First-principles data

| Crystal | Symmetry | Method | Remark | E_f [eV per atom] | observed |
|---|---|---|---|---|---|
| ordered Zr0.5Ti0.5S2 | #2 | PET-OMAD-S (machine-learned potential) | - | -1.4 | - |
| A15 V3Pb | #223 | RPA@r2SCAN | - | 0.1 | - |
| Ti2Ag3 | #139 | PBEsol | - | 0.1 | - |
| MgZn2-type HfMn2 | - | vdW-DF-cx | - | -0.3 | formation enthalpy -61 kJ/mol (by direct synthesis calorimetry) |
| SrBiS2F | #129 | r2SCAN+rVV10 | - | -2.0 | - |
| CsCrF4 | #189 | r2SCAN+U | - | -3.1 | - |
| GeSi2 | #119 | r2SCAN+rVV10 | - | 0.0 | - |
| rhombohedral CrCl3 | #148 | r2SCAN+U+rVV10 | - | -1.4 | CrCl3 (phase not stated): formation enthalpy -133 kcal/mol (298 K) |
| PtSi | #194 | r2SCAN | - | -0.6 | PtSi (Pnma): formation enthalpy -120 kJ/mol (298.15 K) |
| Hf2PbN | #194 | TM | - | -1.0 | - |
| SrMgAl2Si2 | #164 | PBEsol | - | -0.2 | - |
| Cd6Se3Te2S | #157 | WC | doubtful: it includes the strain energy of another functional's geometry | -0.5 | - |